Benchmark for geikielite (MgTiO3) (R-3)

Debye temperature
- calculated, PET-MAD-S 1.6 (machine-learned potential): 739.8 K
- calculated, DFT (r2SCAN): 760.4 K
- calculated, PET-MAD-S 1.6+D3(BJ) (machine-learned potential): 749.5 K
- calculated, PET-OMat-S (machine-learned potential): 709.5 K
- calculated, SevenNet-0 (machine-learned potential): 674.7 K
- calculated, DFT (LDA): 749.9 K
- calculated, r2SCAN+D3(BJ): 762.5 K
- calculated, DFT-PBEsol: 733.5 K
- calculated, DFT-PBE: 711.8 K
- calculated, PET-OMAD-S (machine-learned potential): 722.4 K
- calculated, rigid-ion Morse (force field): 692.1 K
- lab: 687 K (from elastic constants, from the density and sound velocities measured by Liebermann)

Heat capacity at 300 K
- calculated, DFT-PBEsol: 92.9 J/(K mol MgTiO3)
- calculated, PET-OMAD-S (machine-learned potential): 93.7 J/(K mol MgTiO3)
- calculated, a learned potential, quasi-harmonic to first order, at constant pressure, without any electrons' part, on a structure that the potential relaxed and DFT didn't: 91.5 J/(K mol MgTiO3)
- calculated, DFT (r2SCAN): 91.45 J/(K mol MgTiO3)
- calculated, r2SCAN, quasi-harmonic to first order, at constant pressure, with the electrons' part, if any: 92.5 J/(K mol MgTiO3)
- lab: 93.05 J/(mol K) (heat capacity, 298.15 K, evaluated compilation)
- lab: 91.88 J/(mol K) (heat capacity, 298 K)
- lab: 91.9 J/(mol K) (heat capacity, geikielite, 298.15 K)
- lab: 91.19 J/(mol K) (heat capacity, 298 K)

Lattice constant c
- calculated, BEEF-vdW: 14.09 Å
- calculated, PBE+D3: 13.88 Å
- calculated, DFT-PBEsol: 13.85 Å
- calculated, revPBE+D3: 13.85 Å
- calculated, DFT (LDA): 13.69 Å
- calculated, hybrid DFT (HSE06): 13.87 Å
- calculated, DFT-PBE: 14.03 Å
- calculated, DFT (r2SCAN): 13.87 Å
- calculated, optB88-vdW: 13.95 Å
- calculated, BLYP: 14.16 Å
- calculated, r2SCAN+rVV10: 13.83 Å
- calculated, HSE06+D3: 13.71 Å
- calculated, SCAN: 13.83 Å
- calculated, revPBE: 14.16 Å
- lab: 13.905 Å (geikielite, powder, 298 K, after cooling from 890 C, X-ray diffraction)

Thermal expansion at 300 K
- calculated, PET-OMAD-S (machine-learned potential): 8.667 10⁻⁶/K
- calculated, DFT-PBEsol: 8.052 10⁻⁶/K
- calculated, a learned potential, quasi-harmonic to first order, on a structure that the potential relaxed and DFT didn't: 8 10⁻⁶/K
- calculated, r2SCAN, quasi-harmonic to first order: 8.1 10⁻⁶/K
- calculated, DFT (r2SCAN): 8.2 10⁻⁶/K
- lab: 9.2 10⁻⁶/K (313 to 673 K, commercial dielectric ceramic grade)

Formation energy
- calculated, rVV10: -3.178 eV/atom
- calculated, vdW-DF-cx: -3.103 eV/atom
- calculated, PET-OMATPES (a learned potential that was trained on r2SCAN), at its own relaxed structure and not DFT's: -3.218 eV/atom
- calculated, hybrid DFT (HSE06): -3.095 eV/atom
- calculated, RPBE: -2.78 eV/atom
- calculated, DFT-PBE: -2.953 eV/atom
- calculated, LAK: -3.263 eV/atom
- calculated, PBE0: -3.113 eV/atom
- calculated, revPBE+D3: -2.932 eV/atom
- calculated, DFT-PBEsol: -3.042 eV/atom
- calculated, DFT (LDA): -3.311 eV/atom
- calculated, DFT (r2SCAN): -3.244 eV/atom
- calculated, MACE-MPA-0 (a learned potential that was trained on PBE), at its own relaxed structure and not DFT's: -2.903 eV/atom
- calculated, MACE-MPA-0 (machine-learned potential): -3.116 eV/atom
- lab: -1573 kJ/mol, or -3.2601 eV/atom (formation enthalpy, geikielite, rhombohedral, 298 K)
- lab: -1572 kJ/mol, or -3.258 eV/atom (formation enthalpy, powder, 298 K, quoted from thermochemical tables)
- lab: -1570 kJ/mol, or -3.26 eV/atom (formation enthalpy, 298 K, Kubaschewski's thermochemical tables)

Bulk modulus
- calculated, PBE0: 181 GPa
- calculated, DFT-PBEsol: 175.2 GPa
- calculated, DFT (LDA): 187 GPa
- calculated, hybrid DFT (HSE06): 181 GPa
- calculated, PBE, under hydrostatic pressure: 158 GPa
- calculated, LAK: 178 GPa
- calculated, r2SCAN, Reuss's bound at 300 K: 169 GPa
- calculated, HSEsol: 189 GPa
- calculated, rev-vdW-DF2, under hydrostatic pressure: 167 GPa
- calculated, DFT (r2SCAN): 179 GPa
- calculated, r2SCANh: 184 GPa
- calculated, DFT-PBE: 160.3 GPa
- calculated, PET-OMAD, Reuss's bound at 300 K, on a structure that the potential relaxed and DFT didn't: 156 GPa
- calculated, PBEsol, under hydrostatic pressure: 170 GPa
- lab: 161 GPa (single crystal, high-pressure single-crystal X-ray diffraction)